We ran r2SCAN+rVV10 on In2CrTe4 (P-3m1) and found that its magnitude of the Cr quadrupole coupling constant is 1.02 MHz and its highest NQR transition frequency for Cr is 0.511 MHz. We ran r2SCAN+SOC on tetragonal ordered Ba0.8Sr0.2SnO3 (P4/mmm, tetragonal) and found that its ratio of electrical conductivity to relaxation time at 900 K without doping is 0.00047 ×10¹⁸ per Ω m s. When the In(101)/TaN-terminated TaN(0001) (ε-TaN structure) interface is calculated with r2SCAN+rVV10, the ideal work of separation is 1.34 J/m^2, the work of adhesion Wad (at most 2γ_metal) is 1.03 J/m^2, the contact angle θ is 0 deg and the equilibrium interface separation deq is 2.27 Å. We ran r2SCAN+rVV10 with HSE06 band edges on a native Na interstitial in tetragonal RbNaS (P4/nmm, tetragonal) (Δμ at the growth limit of lowest defect ΔHf) and found that its defect formation energy E^f for a mid-gap Fermi level is 0.21 eV. We ran PET-OMat-S (machine-learned potential) on D03 trimanganese silicide and found that its V/N is 11.1 Å^3/atom. Measurements on it find a volume of 11.71 Å³/atom (diffraction). We ran r²SCAN on HfCoZn3 (P21/m) and found that its CIELAB lightness L* is 80, its a* is 1, its CIE b* is 0.00 and its colour coordinate C* (CIELAB) is 1. We ran r²SCAN on trigonal Ba3Zn2In2Sn4 (P-3m1, trigonal) and found that its volume-specific absorption cross-section σ_abs/V of a small sphere in H₂O (400–700 nm) is 13 μm²/μm³ and its volume-specific absorption cross-section σ_abs/V of a small sphere in H₂O (700–1350 nm) is 3.5 μm²/μm³. We ran HSE06+D3 on tetragonal NaHgCdGaPo4 (I-4, tetragonal) and found that its computed minimum direct band gap is 0.27 eV, its calculated density is 7.23 g/cm^3 and its formation energy with respect to competing phases is 82 meV atom⁻¹.